| Element | Electron affinity (eV) |
|---|---|
| mercury | unbound |
| rhodium | 1.14 |